DFT results

titanium carbide (TiC2) (space group No. 191) was studied in PET-OMat-S (machine-learned potential) (remark: doubtful: it relaxed to a cell whose proportions differ from the given one's by over 8%), where its lowest zone-center optical phonon frequency (negative if imaginary) equals -442.9 cm^-1.
Within PET-MAD, by heating in classical dynamics, lithium gallium tin fluoride (LiGaSnF6) (space group No. 7) (temperature: 800) is found to have a Ts (first symmetry-changing transition of the MD-averaged structure, universal ML potential) of 75 K.
Within GGA-PBEsol, half-Heusler LuPtSb (space group No. 216) is found to have a K0 of 116 GPa.
Within DFT-LDA, ZB InP (-2% uniaxial strain along [111]) is found to have a strain energy of 3.455 meV per atom and a uniaxial normal stress (compression negative) of -2.200 GPa.
When unstrained Y2C (R-3m) is measured, the resistivity is 217 μΩ cm (polycrystal, 300 K). Within GGA-PBEsol, yttrium carbide (Y2C) (space group No. 166) (+3% biaxial strain in the (0001) plane) is found to have a ρ(300 K) of 70 μΩ-cm.
Within r2SCAN meta-GGA, intermetallic YMgTl (space group No. 189) is found to have a formation energy from the elements of -0.5 eV atom⁻¹.
Within GGA-PBE, thorium platinum arsenide (Th3Pt3As4) (space group No. 220) is found to have a density of 11.86 g cm⁻³, an energy relative to competing phases of -53 meV per atom and an E_coh of 5.91 eV atom⁻¹.
hcp Cd (+4.5% shear strain between [0001] and [11-20]) was studied in PET-OMat-S (machine-learned potential) (remark: without LO-TO splitting), where its ω_max(Γ) equals 101 cm^-1.
barium silicide (BaSi3) (space group No. 194) was studied in r2SCAN+rVV10, where its volume per atom equals 23 Å³/atom.
Within WC, Au2PdIn (space group P3m1) is found to have a N(E) within ~0.2 eV of EF of 0.359 states/eV per atom.
potassium copper fluoride (KCuF4) (space group No. 63) was studied in r2SCAN meta-GGA, where its computed E_gap equals 1.2 eV.
a solid solution of 6% Ge in Si grown at 900 °C and containing 10^18.6 B dopant atoms per cm³ was studied in r2SCAN, where its log10 hole carrier concentration (cm-3) equals 18.60, its acceptor level measured from the valence-band edge equals 0.0262 eV and its thermodynamic supersaturation equals -0.284 eV.
Within r2SCAN+rVV10, barium indium bromide (BaIn2Br4) (space group No. 59) is found to have a volume per atom of 34 Å³/atom.
AlBNAs (space group R3m) was studied in DFT-LDA, where its computed direct band gap equals 0.675 eV.
lithium titanium oxide (Li2TiO3) (space group No. 44) was studied in r2SCAN meta-GGA, where its net magnetic moment μ equals 0.0 μB/atom.
intermetallic Mn2Os (space group No. 62) was studied in r2SCAN meta-GGA, where its net magnetic moment μ equals 0.0 μB/atom.